Simulation summary

Formula & Symmetry & Functional & Theoretical band gap [eV] & expt. \\
\hline
mercuric sulfate (HgSO$_{4}$) & Pmn2$_{1}$ & HSE06 hybrid DFT & 3.22 & band gap = 4.13 eV (298 K, UV-Vis-NIR transmittance) \\